formula & symmetry & case & measured & method & remark & result \\
\hline
L12 CrPt$_{3}$ & - & -1.5% (001) biaxial strain & unstrained CrPt3 (Pm-3m): ordered moment = 2.88 μB (for Cr, polarized neutron diffraction) & LAK & - & density of states within about 0.2 eV of the Fermi energy 1.283 states/eV per atom; spin polarization near the Fermi level 49.78 %; maximum site-projected spin moment 3.242 Bohr magnetons; E$_{strained}$ − E$_{unstrained}$ 5.972 meV atom⁻¹; mean in-plane stress σ$_{∥}$ (positive = tensile) -4.397 GPa \\
K$_{3}$VO(CO$_{3}$)(O$_{2}$)$_{2}$ & Cm & conduction-band electrons & - & HSE06 + SOC & The electrons are so heavy that they may hop rather than move in bands, which the calculation assumes & (S²σ/τ)_max at room temperature 4.8 ×10¹⁰ W/(m K² s); (S²σ/τ)_max at T = 600 K 3.6 ×10¹⁰ W/(m K² s); (S²σ/τ)_max at T = 900 K 2.7 ×10¹⁰ W/(m K² s) \\
ZnAlSbTe & R3m & hole transport & - & r2SCAN + SOC & - & Seebeck coefficient (1e+18 cm⁻³ doping, 300 K) 397 μV K⁻¹; Seebeck coefficient (1e+19 cm⁻³ doping, 300 K) 220 μV K⁻¹; Seebeck coefficient (1e+20 cm⁻³ doping, 300 K) 92 μV K⁻¹; Seebeck coefficient (1e+21 cm⁻³ doping, 300 K) 29 μV K⁻¹ \\
Nb$_{3}$W$_{3}$Mo$_{2}$ & Immm & - & - & r²SCAN & - & average volume per atom 16 Å^3/atom \\
MgSeO$_{4}$ & Pnma & at a temperature of 300 K & - & r²SCAN & - & 50% thermal conductivity accumulation frequency 69 1/cm; 90% thermal conductivity accumulation frequency 233 1/cm \\
KDy$_{2}$Cl$_{7}$ & P2$_{1}$/c & - & - & r2SCAN+rVV10 & - & 3p-projected electron count per K site in the occupied bands 6.0; normalized first moment of the occupied K 3p projected density of states about the VBM -11.22 eV; 5d-projected electron count per Dy site in the occupied bands 1.7; 3p-projected electron count per Cl site in the occupied bands 5.5; normalized first moment of the occupied Cl 3p projected density of states about the VBM -1.36 eV \\
NbPt$_{8}$ & I4/mmm & - & - & r²SCAN & - & 4d-projected electron count per Nb site in the occupied bands 4.0; centroid of the occupied Nb 4d PDOS (E$_{F}$ = 0) -3.97 eV; 5d-projected electron count per Pt site in the occupied bands 8.9; centroid of the occupied Pt 5d PDOS (E$_{F}$ = 0) -3.59 eV \\
La$_{6}$N$_{5}$S & C2/m & - & - & r²SCAN & - & average volume per atom 20 Å^3/atom \\